Simulation summary

Calculations on BaCuSn$_{3}$ [No. 107] with HSE yield a volume of 27.0 Å³ per atom.
When NaBrO3 (P213) is measured, the volume is 15.09 Å³/atom (diffraction). Calculations on NaBrO₃ [P2₁3] with rev-vdW-DF2 yield a volume of 15.0 Å³ per atom.